Calculated properties

We ran PBEsol on RuMo3N4 (P-6m2) and found that its density is 9.353 g/cm³, its mean distance to the nearest neighbour is 2.105 Å, its lattice constant a is 2.838 Å, its lattice constant c is 11.32 Å and its mean distance from the Ru site to its 6 nearest neighbours is 2.244 Å.
When Cs2AgAuO2 (Amm2) (2 + 2 superlattice) is calculated with r2SCAN, the calculated band gap is 1.67 eV.
When monoclinic K2Si2O5 (C2/c, no. 15) is calculated with r2SCAN+rVV10, the volume is 15.9 Å³ per atom. In experiments on K2Si2O5 (Cc), the volume is 15.15 Å³/atom (150 K, diffraction).
We ran PBEsol on trigonal CaMg2Sb2 (P-3m1, no. 164) (at 2 GPa) and found that its lattice constant a is 4.584 Å, its lattice constant c is 7.330 Å, its density is 4.135 g/cm³, its mean distance to the nearest neighbour is 2.883 Å, its shortest distance from Sb to its first shell of neighbours is 2.811 Å and its longest distance from Sb to its first shell of neighbours is 3.174 Å. In the lab, CaMg2Sb2 (Al2CaSi2 type, P-3m1) at ambient pressure shows a = 4.66, c = 7.58 Å (X-ray diffraction) and a density of 3.95 g/cm³ (direct density measurement).
We ran r2SCAN on rhombohedral Sr4HgSn2 (R-3m, no. 166) and found that its density is 5.05 g/cm³, its energy above competing phases is 6 meV/atom and its cohesive energy is 2.76 eV/atom.
When half-Heusler TiRhSn is calculated with r2SCAN+rVV10, the density is 7.79 g/cm³, the energy above competing phases is 70 meV/atom, the cohesive energy is 5.37 eV/atom and the states at Fermi level is 0.89 per eV per atom.
We ran r2SCAN on rhombohedral MnRuF6 (R-3, no. 148) and found that its volume is 12.9 Å³ per atom.
When rhombohedral GaGeSe (R-3m, no. 166) is calculated with r2SCAN+rVV10, the mean electron mass within the layers is 0.13 mₑ.
When zircon LuVO4 is calculated with PBEsol, the volume is 12.7 Å³ per atom. In experiments on LuVO4 (I41/amd), the volume is 12.80 Å³/atom (298 K, diffraction).
We ran phonons alone in PBEsol, at 300 K on tetragonal YRu2Si2 (I4/mmm, no. 139) and found that its mean free path of electrons at 300 K is 8.7 nm.
When orthorhombic CsAgTe (Cmce, no. 64) is calculated with r2SCAN+rVV10, the density is 5.29 g/cm³ and the cohesive energy is 2.88 eV/atom.
We ran r2SCAN+rVV10 on CsHgCl3 (P3121) and found that its net moment is 0.00 μB per atom.
When tetragonal CaRh2Ge2 (I4/mmm, no. 139) is calculated with PET-OMAD-S (machine-learned potential), the volume is 17.5 Å³ per atom.
When orthorhombic CsSnBr3 (Pbam, no. 55) is calculated with r2SCAN+rVV10, the calculated least direct gap is 1.82 eV.
We ran r2SCAN on tetragonal ScRh2Si2 (I4/mmm, no. 139) and found that its net moment is 0.00 μB per atom.
We ran LDA on a sheet of SnSb2Se2Te2 (R3m) (1 layer) and found that its cleavage energy is 0.40 J/m².